First-principles data

Pr3Ni6Ga2 in Im-3m, cubic by r2SCAN -> electrons per atom (filled shells, Pr 5d) 2.5, band centre from the Fermi level (filled shells, Pr 5d) -2.41 eV, electrons per atom (filled shells, Ni 3d) 8.9, band centre from the Fermi level (filled shells, Ni 3d) -1.92 eV, electrons per atom (filled shells, Ga 4s) 1.2, band centre from the Fermi level (filled shells, Ga 4s) -7.16 eV
Nowotny–Juza LiZnAs, -1% [110] uniaxial strain by SCAN+rVV10 -> calculated band gap 1.13 eV; vs lab value: unstrained LiZnAs (F-43m): band gap 1.51 eV (300 K, optical absorption edge)
cubic perovskite BaMoO3 in Pm-3m, +3.6% biaxial strain in the (001) plane by PBEsol+U (remark: without LO-TO splitting) -> highest zone-center phonon 604 cm⁻¹
GeN2Br2 in C2/m, monoclinic by HSE06 -> calculated least direct gap 3.59 eV, calculated band gap with spin-orbit coupling 3.13 eV